DFT results

## BaZrH₂Cl₈ [P1̄]
r²SCAN+rVV10 shifted to the HSE06 gap results
direct-transition absorption onset at α = 1 × 10⁴ cm⁻¹: 4.88 eV
calculated onset energy in excess of the band gap Eg: 0.26 eV
direct-transition absorption onset at α = 10 × 10⁴ cm⁻¹: 5.03 eV
coefficient of direct absorption for 589 nm light: 0.00 per μm
ideal solar cell efficiency η (thickness L = 0.5 μm, direct absorption): 0.0 %

## YSc₃S₄ [Cmmm]
r2SCAN meta-GGA results
Drude plasma frequency: 5.93 eV
RMS Fermi velocity: 7.01 ×10⁵ m/s
product of resistivity and mean free path: 10.4 ×10⁻¹⁶ Ω m²
lowest plasma frequency ωp: 5.89 eV
maximum Drude plasma frequency: 5.97 eV
best-axis ρλ: 10.3 ×10⁻¹⁶ Ω m²

## Cu₂(AsO₄)Cl [P2₁/m], 600 K
r2SCAN meta-GGA results
median free path ℓ of the phonons that carry heat: 8.8 nm
median velocity of the phonons responsible for heat conduction: 2.5 km/s
median phonon lifetime (heat-carrying modes): 3.3 ps

## CuBS₂ [I4̄2d], Hg substituting for B (Hg(B)), 1 of 10 replaced
AM05 results
remark: doubtful: it includes the strain energy of another functional's geometry
substitution energy: 2.08 eV

## AgZn2Ga8 [C2/m]
r2SCAN meta-GGA results
worst-axis resistivity scaling figure of merit ρ0 × λ: 19.4 ×10⁻¹⁶ Ω m²

## Y12Co5Sb [Immm]
r2SCAN meta-GGA results
shear elastic modulus: 31.3 GPa
Young's modulus of elasticity: 79.4 GPa
negative ratio of transverse to axial strain: 0.27
mass density: 5.50 g/cc
bulk modulus under hydrostatic loading: 56.5 GPa
universal anisotropy factor AU: 0.05

## La₃CuO [Pnma]
r2SCAN meta-GGA results
Drude plasma frequency: 2.02 eV
RMS Fermi velocity: 2.50 ×10⁵ m/s
product of resistivity and mean free path: 31.6 ×10⁻¹⁶ Ω m²
lowest plasma frequency ωp: 1.86 eV
maximum Drude plasma frequency: 2.19 eV
best-axis ρλ: 27.2 ×10⁻¹⁶ Ω m²

## Fe₂PtAl₃ [P4/mmm]
DFT (PBEsol) results
cell volume per atom: 12.3 Å³/atom

## double perovskite Cs₂NaBiF₆, neutral H interstitial (Hᵢ), 30-atom cell, μi = μi(pure element)
SevenNet-0 (machine-learned potential) results
E_form: 0.53 eV

## SrAu₂(NH₃)₂ [C2/m]
r²SCAN+rVV10 results
formation energy: -0.39 eV per atom

## Sn3PtS8 [P-3m1]
DFT-LDA results
harmonic mean of the directional hole effective masses: 0.516 mₑ

## GaSb/In0.625Ga0.375As0.5Sb0.5 on GaSb(001)
HSE06 + spin-orbit coupling results
conduction band discontinuity ΔEc (positive if higher in In₀.₆₂₅Ga₀.₃₇₅As₀.₅Sb₀.₅): -0.537 eV
valence band discontinuity ΔEv (positive if higher in GaSb): 0.199 eV
calculated bandgap of GaSb: 0.589 eV
calculated bandgap of In₀.₆₂₅Ga₀.₃₇₅As₀.₅Sb₀.₅: 0.251 eV

## D019 yttrium trialuminide
MACE-MPA-0 (a learned potential that was trained on PBE), at its own relaxed structure and not DFT's results
cell volume per atom: 19.5 Å³/atom

## monoclinic CuO [C2/c]
r²SCAN+U results
mass density: 6.22 g/cc
ΔE vs. competing phases: 9 meV atom⁻¹
lab value: density = 6450 kg/m³, or 6.45 g/cm³ (tenorite)

## Pr₄Ga₂O₉ [P2₁/c]
r2SCAN meta-GGA results
average Bader volume of Pr: 18.0 Å^3
average Bader volume of Ga: 9.8 Å^3
average Bader volume of O: 16.5 Å^3

## cadmium ferrite (CdFe₂O₄), (311) facet, terminated by half a layer of O, with Fe beneath, from the bulk band edges
r²SCAN+U results
surface ionization potential (IP): 6.59 eV

## Ba2PbB2S6 [C2/m]
r²SCAN+rVV10 results
electron density-of-states effective mass: 0.54 mₑ
conduction-band effective DOS at room temperature: 9.9e+18 cm⁻³
energy separation between the two lowest conduction bands: 1.21 eV
effective mass of a hole (m*h): 0.65 mₑ
DOS effective mass m*_DOS (holes): 1.2 mₑ
effective density of states in the valence band at room temperature: 3.3e+19 cm⁻³

## Sr₂NiZn₃ [Pmm2]
r2SCAN meta-GGA results
44 component of the elastic stiffness tensor in Voigt notation: 14.9 GPa
55 component of the elastic stiffness tensor in Voigt notation: 18.6 GPa
66 component of the elastic stiffness tensor in Voigt notation: 18.4 GPa

## ordered Sn₀.₄₃₇₅Ge₀.₅₆₂₅ [P3m1]
PET-OMAD-S (machine-learned potential) results
wavenumber of the lowest-lying optical phonon at the Brillouin zone centre (negative if imaginary): 20.27 cm-1

## AgNiScF6 [P-31c]
r²SCAN+U results
energy above the convex hull: 53 meV atom⁻¹
mass density: 4.24 g/cc

## Sr₃Cu₂O₇ [I4/mmm]
r2SCAN meta-GGA results
luminous transmittance of a 10 nm thick film: 59 %
width of the energy range where the principal components of Re ε differ in sign: 0.46 eV
average interband contribution to Im(ε) in the 800–2500 nm range: 13

## wolframite indium tantalate [P2/c], native O interstitial (Oᵢ)
r²SCAN with HSE06 band edges results
zero-phonon line (ZPL) for electron capture at q = -1: 2.71 eV
relaxation energy for electron capture in charge state -1: 1.64 eV
mean energy of the phonons coupled to electron capture by a center of charge -1: 70 meV
lower-bound Huang-Rhys factor for capture of an electron by the defect with charge -1: 23.5
classical CC-diagram barrier to nonradiative electron trapping by a defect of charge -1: 0.17 eV
free-to-bound emission peak (radiative electron capture, initial q = -1): 1.06 eV

## Mg₆PdZn₅ [P2/m]
r2SCAN meta-GGA results
ε′(633 nm): -30
ε″(633 nm): 16

## Fe3Ni4 [Immm], (010) surface, 8.8 Å film
r2SCAN meta-GGA results
near-Fermi-level density of states (DOS, window half-width ≈ 0.2 eV): 0.798 states/eV per atom
spin polarization ratio near the Fermi energy: -66.34 %
highest spin magnetic moment among all atomic sites: 3.134 Bohr magnetons

## TiW₃Fe₈ [P3m1]
r2SCAN meta-GGA results
remark: metallic, and in good metals electrons carry most of the heat
B/G: 1.87
longitudinal wave velocity: 5.53 km/s
transverse sound velocity: 3.09 km/s
average speed of sound: 3.44 km/s
TD: 436 K
theoretical minimum κL: 1.2 W/mK

## C₂₂H₁₂S₂ [P2₁]
r²SCAN+D3(BJ) results
electron effective mass: 2.03 mₑ

## I41md NbP(001) on P-4m2 AlInP2(100) [zincblende (110)]
r²SCAN+rVV10 results
shortest nearest-neighbor distance across the interface: 2.52 angstrom

## Ba₃Pt₄As₄ [Immm]
r2SCAN meta-GGA results
bulk modulus K: 82 GPa

## a-Hf₀.₅₄Si₀.₂Ta₀.₁₄Nb₀.₁₂Ox
r2SCAN meta-GGA results
remark: a learned potential made the glass
static relative permittivity: 16.531

## Y4AgBiS8 [R3m]
r²SCAN+rVV10 and r²SCAN results
electron polaron coupling constant α: 1.56
e⁻ polaron binding energy: 56 meV
electron polaron effective mass: 0.93 mₑ
hole Fröhlich parameter αh: 2.12
polaron binding energy for holes: 77 meV
m* (hole polaron): 1.9 mₑ

## KGeO(PO4) [Pna21]
r2SCAN meta-GGA results
cell volume per atom: 12.5 Å³/atom
lab value: volume = 12.42 Å³/atom (diffraction)

## RbSrTiCl₆ [Cc]
r²SCAN+U+rVV10 results
b-axis hole effective mass: 9.2 mₑ
hole effective mass along a direction 9° from [101]: 13 mₑ
hole effective mass along a direction 19° from [101̄]: 21 mₑ